First-principles data

PBEsol run on Na3Se4V in I-43m finished: bulk elastic modulus = 24 GPa
r2SCAN run on lithium orthoantimonate (Li3SbO4) in C2/c finished: bulk elastic modulus = 79 GPa
PBEsol run on potassium hexafluoroaurate(V) (KAuF6) in R-3m finished: bulk elastic modulus = 17 GPa
r2SCAN run on CoSiW in Cmcm finished: bulk elastic modulus = 306 GPa
PBEsol run on N4NbTiZr2 in P-6m2 finished: bulk elastic modulus = 285 GPa
r2SCAN+rVV10 run on MgV2N4 in P-3m1 finished: bulk elastic modulus = 145 GPa
PBEsol run on Pb4Se3Te in Pm-3m finished: bulk elastic modulus = 51 GPa
PBEsol run on hcp zinc metal in P63/mmc finished: bulk elastic modulus = 87 GPa [experimental value: bulk modulus = 69.6 GPa (polycrystal, 293 K)]
r2SCAN run on Gd2H4LuSi2 in Cmmm finished: bulk elastic modulus = 87 GPa
PET-OMAD-S (machine-learned potential) run on Ag2AlMg in Fm-3m finished: bulk elastic modulus = 85 GPa
PBEsol run on rock-salt PbTe in Fm-3m, at 3 GPa finished: bulk elastic modulus = 58 GPa [experimental value: PbTe (cubic, Fm-3m) at ambient pressure: bulk modulus = 41.3 GPa (from elastic constants)]
PBE run on trimagnesium diantimonide (Mg3Sb2) in P-3m1 finished: bulk elastic modulus = 43 GPa [experimental value: bulk modulus = 38 GPa (trigonal CaAl2Si2-type, 300 K, equation of state fit to powder XRD)]
r2SCAN run on Rb2In4O7 in P-31m finished: bulk elastic modulus = 100 GPa
r2SCAN run on cadmium(II) iodate (Cd(IO3)2) in P21 finished: bulk elastic modulus = 28 GPa
r2SCAN+U run on CoNiO6Pt2 in R3 finished: bulk elastic modulus = 220 GPa
r2SCAN+rVV10 run on Lu2MgSe4 in P4122 finished: bulk elastic modulus = 52 GPa
r2SCAN run on Cu2P4ScTi2 in P-3m1, spin-restricted finished: bulk elastic modulus = 131 GPa
PET-OMAD-S (machine-learned potential) run on L12-ordered CuPt3 finished: bulk elastic modulus = 236 GPa
SevenNet-0 (machine-learned potential) run on CaCr2O4Sr in I4/mmm (remark: not the ground state) finished: bulk elastic modulus = 92 GPa
PBEsol run on Ca2N2Zn in I4/mmm finished: bulk elastic modulus = 88 GPa
PBEsol run on KLaS2 in R-3m finished: bulk elastic modulus = 40 GPa
EAM (force field) run on NiPd in I41/amd finished: bulk elastic modulus = 157 GPa
PW91 run on B2 RuTi in Pm-3m finished: bulk elastic modulus = 217 GPa
PBEsol run on GeSi in P-3m1, (0001)-plane biaxial strain: +2% finished: bulk elastic modulus = 70 GPa
r2SCAN run on In8NiZr2 in P4/mmm, spin-restricted finished: bulk elastic modulus = 85 GPa
PBEsol run on HfNbSi in P3m1 finished: bulk elastic modulus = 135 GPa
PBEsol run on germanium carbide (GeC) in R-3m finished: bulk elastic modulus = 163 GPa
PET-OMAD-S (machine-learned potential) run on Sr2Ge in Pnma finished: bulk elastic modulus = 28 GPa
PBEsol run on GaInS2 in Pmn21 finished: bulk elastic modulus = 35 GPa
PBEsol run on strontium nitride chloride (Sr2NCl) in R-3m finished: bulk elastic modulus = 53 GPa
PET-MAD-S 1.6 (machine-learned potential) run on C2Ta3W in P3m1 finished: bulk elastic modulus = 266 GPa
LDA run on KRbTe in F-43m finished: bulk elastic modulus = 15 GPa